formula & space group & system & experimental value & functional & remark & result \\
\hline
fluorite-type scandium dihydride & Fm$\bar{3}$m, cubic & - & volume 9.12 Å³/atom (diffraction) & MS2 & - & volume 9.0 A^3/atom \\
EuZnSbF & P4/nmm, tetragonal & - & - & r²SCAN+rVV10 & the magnetic order is undecided & maximum local magnetic moment 6.73 μ_B; magnetisation μ$_{0M}$ 0.00 T; energetic preference for ferromagnetism over the lowest-lying alternative ordering -3 meV per magnetic atom \\
CdHgS$_2$ & P$\bar{4}$m2, tetragonal & - & - & PET-OMAD-S (machine-learned potential) & - & G$_{Hill}$ 15.71 GPa; polycrystalline Young's modulus (Hill) 43.30 GPa; C$_{11}$ 86.41 GPa; C$_{12}$ 38.39 GPa; C$_{13}$ 53.80 GPa; C$_{33}$ 69.18 GPa \\
NbGa3 & I4/mmm & - & - & r2SCAN & - & density 8.00 g/cm³; E$_{coh}$ 4.08 eV/atom; electronic DOS g(E$_F$) 0.147 per eV per atom \\
Al2SbP & P-4m2 & - & - & r2SCAN & - & calculated VBM–CBM gap 0.93 eV \\
rocksalt barium sulphide & - & P = 6 GPa & BaS (Fm-3m) at ambient pressure: volume 32.58 Å³/atom (diffraction) & PET-OMAD-S (machine-learned potential) & - & volume 28.7 A^3/atom \\
face-centered cubic palladium & - & biaxially strained by +2.25% in the (001) plane, cell otherwise fixed & - & MEAM (force field) & - & strain energy 17.48 meV atom⁻¹; average of the two in-plane principal stresses (tension taken as positive) 7.926 GPa \\
Bi2InS4 & R-3m & - & - & r2SCAN & - & density 6.03 g/cm³; E$_{compound}$ − E$_{competing}$ phases 124 meV atom⁻¹; E$_{coh}$ 3.09 eV/atom; electronic DOS g(E$_F$) 0.61 per eV per atom \\
Ba$_7$In$_2$SbN$_2$ & Cmmm, orthorhombic & - & - & r²SCAN+rVV10, from the optical spectrum & - & Drude plasma frequency 1.25 eV \\
LiHfPd$_2$ & Fm$\bar{3}$m, cubic & - & - & r2SCAN & - & volume 16.0 A^3/atom \\
Al$_2$Ru & P$\bar{3}$m1, trigonal & keeping the Al$_2$Cu lattice & - & revPBE & - & wavenumber of the lowest-lying optical phonon at the Brillouin zone centre (negative if imaginary) 167.4 1/cm \\
AgSeO3 & No. 62 & - & - & r2SCAN & - & density 5.65 g/cm³; E$_{compound}$ − E$_{competing}$ phases 34 meV atom⁻¹; E$_{coh}$ 3.34 eV/atom \\
SrCoN & P4$_2$/mmc, tetragonal & - & - & r2SCAN & - & formation energy per atom -0.58 eV/atom \\
NaY(PO$_4$)F & C2/m, monoclinic & - & - & r2SCAN & - & highest zone-centre vibrational wavenumber excluding the longitudinal-optical (LO) shift 1084 1/cm; position of the strongest Raman peak between 700 and 1400 cm⁻¹ 998 1/cm; differential Raman cross-section per unit volume of the most intense peak between 700 and 1400 cm⁻¹ 40.0 10⁻⁹ per cm and steradian; combined scattering efficiency of all Raman peaks from 700 to 1400 cm⁻¹ (longitudinal optical phonons omitted) 86.8 10⁻⁹ per cm and steradian; Raman area ratio A$_{peak}$/A$_{total}$ (strongest peak within 700–1400 cm⁻¹ over full spectrum) 26 % \\
Nb$_2$Co$_7$Pt$_{11}$ & P4/mmm, tetragonal & - & - & r2SCAN & - & maximum local magnetic moment 2.34 μ_B; magnetisation μ$_{0M}$ 0.00 T; abs(P(E$_F$)) 0.0 %; energetic preference for ferromagnetism over the lowest-lying alternative ordering -14 meV per magnetic atom \\
LiCr$_5$S$_8$ & P$\bar{1}$, triclinic & - & - & r2SCAN & - & formation energy per atom -1.11 eV/atom \\